First-principles data

## CF4 (C2/c)
rVV10 results
volume: 12.6 Å³ per atom
experiment: volume 13.28 Å³/atom (diffraction)

## Cu2C3S3 (P-1), Be substituting for S (site 1 of 3), 1 in 12
N12 results
density of states within about 0.4 eV of the Fermi level: 0.188 states/eV per atom

## Zr6RuO (P-1)
r²SCAN+DMFT at 600 K with a fixed double counting, paramagnetic results
paramagnet's gap by DMFT: 0.0 eV
mass enhancement by DMFT: 1.01
electronic heat capacity coefficient γ by DMFT, per formula unit: 9.3 mJ/(mol K²)
instantaneous local moment by DMFT: 1.47 μB
lasting local moment by DMFT: 0.03 μB

## Ge1 Ru1 V6 (Pm-3)
r2SCAN results
electrons per atom (filled shells, Ge 4p): 3.2
band centre from the Fermi level (filled shells, Ge 4p): -4.01 eV

## zircon-type HfSiO4, complex formed by an O monovacancy and a Ti dopant on a Hf site
HSE06 results
remark: some electrons of Ti_Hf–v_O(-3) may be the host's own; some electrons of v_O(-3) may be the host's own
binding energy (positive if they attract) (Fermi level at the conduction band's bottom): -1.14 eV

## Ag2 Rh1 Zn3 (Cmmm)
r2SCAN results
states at the Fermi level: 0.27 per eV per atom

## Al1 Cu2 In1 S4 (I-42m), under uniaxial strain of -1.5% in the [001] direction
HSE06 results
theoretical band gap: 1.77 eV

## Ba1 O8 Sn1 V2 (P-3)
r2SCAN results
electrons per atom (filled shells, Ba 5p): 5.9
band centre from the valence band top (filled shells, Ba 5p): -10.10 eV
electrons per atom (filled shells, Sn 5s): 0.5
band centre from the valence band top (filled shells, Sn 5s): -6.32 eV
electrons per atom (filled shells, Sn 5p): 0.8
band centre from the valence band top (filled shells, Sn 5p): -3.98 eV